DFT results

Na2Fe(SO4)2·4H2O (P21/c) / r2SCAN+U / theoretical smallest direct band-gap energy E_g,dir 3.67 eV
monoclinic Li2In2TeSe3 (C2) / r2SCAN / lowest zone-centre optic mode frequency (negative when imaginary) 58.56 cm^-1
tetragonal C5H4 (I-42m) / r2SCAN+rVV10 / D_calc 1.95 g/cm^3 / energy relative to competing phases 72 meV per atom / cohesive energy of the solid 5.39 eV/atom
GdSi2 (I41/amd) / r2SCAN / volume-normalised absorption cross-section of a small spherical particle in water over 400–700 nm 17 μm²/μm³ / volume-normalised absorption cross-section of a small spherical particle in water over 700–1350 nm 4.1 μm²/μm³
HZO(001) [P2_1] [ferroelectric hafnia (100)] contacted by zirconium nitride (100) [Fm-3m] / r2SCAN+rVV10 with HSE06 band edges (remark: this method failed a lab check: a barrier's change between two metals on one substrate) / n-type SBH 1.17 eV / p-type SBH 4.55 eV
orthorhombic Ba2AuBi3 (Pmm2) / r2SCAN+rVV10 / lightness (L*) 72 / CIELAB red-green coordinate a* 1 / b* value 3 / chroma C* 3
monoclinic C6H4Cl2CuN2 (P2_1/c) / r2SCAN+rVV10 / J_s 0.060 T
monoclinic Ca2La2RhPt2 (C2/m) / r2SCAN / interband imaginary permittivity ε″ at 3 eV 8.6 / interband imaginary permittivity ε″ at 5 eV 7.0
rhombohedral MnSe2 (R-3m) / r2SCAN+rVV10 / free-carrier plasma frequency 1.96 eV / square root of the mean-square Fermi velocity 3.56 ×10⁵ m/s / figure of merit ρ_0λ 48.0 ×10⁻¹⁶ Ω m² / minimum plasma frequency 1.71 eV / maximum plasma frequency 2.07 eV / ρλ product along the best axis 43.2 ×10⁻¹⁶ Ω m²
triclinic C18H26N4O10S2 (P-1) / r2SCAN+rVV10 / electron occupation of the 2p subshell per carbon atom 2.8 / carbon 2p band centre (filled states only, valence band top at zero) -4.96 eV / electron occupation of the 1s subshell per hydrogen atom 0.6 / hydrogen 1s band centre (filled states only, valence band top at zero) -6.42 eV / electron occupation of the 2p subshell per oxygen atom 4.9 / oxygen 2p band centre (filled states only, valence band top at zero) -3.89 eV
tetragonal AgCd2GaSe4(100) surface (I-42m), 12.0 Å thick film / HISS / theoretical lowest direct bandgap 2.168 eV; vs experiment: bulk AgCd2GaSe4 (Pmn21): band gap = 1.7 eV (293 K, optical absorption edge)
rhombohedral Tl4Y3US8 (R-3m) / r2SCAN+rVV10 / hull distance 19 meV per atom / cohesive energy of the solid 4.94 eV/atom / D_calc 6.27 g/cm^3
RbBaPuO4 (I4mm) / r2SCAN+U / hull distance 0.0 meV per atom / D_calc 6.83 g/cm^3
rhombohedral TaWTiC3 (R3) / HSE06 / cell volume per atom 11 Å^3/atom
trigonal NiTa2O6 (P321), at a temperature of 300 K / r2SCAN+U / phonon frequency below which 50% of the heat is carried for a grain size of 100 nm 77 cm^-1 / phonon frequency below which 90% of the heat is carried for a grain size of 100 nm 208 cm^-1
Ti3AlN (Pm-3m), +2.4% uniaxial strain along [001] / MACE-MPA-0 (machine-learned potential) / E(ε) − E(0) 4.714 meV per atom / uniaxial normal stress (compression negative) 4.431 GPa
rhombohedral Cd2Mg3S2Te3 (R3m), -1% isotropic strain within the (0001) plane / PET-MAD-S 1.6 (machine-learned potential) / lowest zone-centre optic mode frequency (negative when imaginary) 24.79 cm^-1
monoclinic BaSn2O3 (C2/c), p-type carriers / r2SCAN + SOC / maximum power factor per unit relaxation time (PF/τ) at 300 K 10 ×10¹⁰ W/(m K² s) / maximum power factor per unit relaxation time (PF/τ) at 600 K 22 ×10¹⁰ W/(m K² s) / maximum power factor per unit relaxation time (PF/τ) at 900 K 36 ×10¹⁰ W/(m K² s)
rhombohedral SrIn2SnO6 (R-3) / r2SCAN (remark: without LO-TO splitting) / highest optical phonon frequency at Γ 577 cm^-1
monoclinic HfSn3S2Se6 (P2/m), Te_S, 1 out of 4 / r2SCAN+D3(BJ) / substitutional energy 0.8 eV
Zr5Si3(0001) [P6_3/mcm] covered by tungsten disilicide (110) [I4/mmm] / r2SCAN+rVV10 / work of separation W_sep 3.99 J/m2 / shortest interatomic distance across the interface 2.38 Å / work function of WSi2 minus that of Zr5Si3 1.24 eV
hexagonal YZnGe (P6_3/mmc) / r2SCAN / highest phonon energy ħω_max 31 meV
anti-Ruddlesden-Popper Ca4Sb2O (I4/mmm), self-localized hole / r2SCAN+rVV10 (remark: no self-trapped carrier was found) / self-trapping energy E_ST 0.00 eV
CuGe2P3 (Cc), at 300 K / r2SCAN / intragranular κ_lat along the a axis (grain size 100 nm) 12 W/m-K / single-grain lattice thermal conductivity κ_l (b axis, 100 nm grain) 11 W/m-K / κ_L ∥ c (within one 100 nm grain) 12 W/m-K
magnesium metavanadate (001) [C2/m] covered by tellurium(10-10) [P3_121] / r2SCAN+rVV10 / work of separation W_sep 0.26 J/m2 / shortest interatomic distance across the interface 3.29 Å / interface dipole -0.07 eV
monoclinic Y6InSe5 (C2/m) / r2SCAN+rVV10 / bulk modulus 76 GPa
tetragonal Hf2Zn (I4/mmm) / PBEsol + SOC / transition temperature T_c calculated with μ* set to 0.10 1.0 K / transition temperature T_c calculated with μ* set to 0.16 0.24 K
VCo4Al5 (P4/mmm), neutral V vacancy, 40-atom cell, from the pure elements / PBEsol / defect formation enthalpy ΔH_f 1.5 eV
monoclinic GeP (C2/m), at 600 K / r2SCAN+rVV10 / lattice contribution to the thermal conductivity 11 W/m-K / lattice thermal conductivity without isotope scattering 12 W/m-K / lattice contribution to the thermal conductivity with 100 nm grains 6.7 W/m-K / lattice contribution to the thermal diffusivity 5.9 mm²/s / ρc_v 1.87 MJ/(m³ K) / mode-heat-capacity-weighted average anharmonic linewidth as a percentage of frequency 0.83
Ca2Cu3O5 (Cmmm) / r2SCAN / magnetic moment per atom 0.0 Bohr magnetons per atom
rutile GeO2, interstitial Ga diffusion, q=+3 / r2SCAN / E_m along [0 0 1] 0.38 eV / three-dimensional diffusion barrier (upper limit) 2.36 eV
cubic Ba2PbPuO6 (Fm-3m) / r2SCAN shifted to the HSE06 gap / lowest photon energy with direct absorption coefficient α_dir ≥ 10 μm⁻¹ 3.60 eV / linear absorption coefficient (direct transitions, 589 nm) 0.00 per μm / limiting efficiency of a 0.5-micrometre-thick solar cell based on the direct absorption spectrum 4.5 %